Computed values

formula, symmetry, expt., theory, result
rock-salt zirconium(III) nitride, -, volume = 11.99 Å³/atom (diffraction), DFT-PBE, V/N 12.2 Å³ per atom
ZrNb3C4, Pm-3m, -, DFT-PBEsol, E_f -0.71 eV/atom
orthorhombic Ir4ZnB3, Amm2, -, DFT-PBE, mass per unit volume 15.37 g/cc; signed distance to the hull of all other phases (positive above) -19 meV atom⁻¹; E_coh per atom 6.41 eV/atom; total DOS at the Fermi energy 0.30 per eV per atom
rhombohedral VWCN, R3m, -, PET-MAD-S 1.6 (machine-learned potential), V/N 9.7 Å³ per atom
rhombohedral K3Cr4F12, R-3m, -, r2SCAN+U, site magnetic moment (max.) 3.18 Bohr magnetons; spontaneous magnetization 0.64 T; FM stabilisation energy against the most favourable competing order 4 meV per magnetic atom
Li2SrO2, P-3m1, -, DFT-HSE06, calculated minimum direct band gap 5.93 eV
tetragonal Co2VO4, I41/amd, "Co2VO4 (spinel, Fd-3m): saturation moment per atom = 0.03 μB (4 K)", r2SCAN+U+rVV10, site magnetic moment (max.) 2.58 Bohr magnetons; spontaneous magnetization 0.80 T; FM stabilisation energy against the most favourable competing order -23 meV per magnetic atom
rhombohedral Ba2AsCl, R-3m, -, DFT-PBEsol, mass per unit volume 4.556 g/cc; mean nearest-neighbor separation 3.238 Å; unit-cell edge length a 4.674 Å; c 22.26 Å; mean distance d_avg of the 6 nearest atoms from the As site 3.200 Å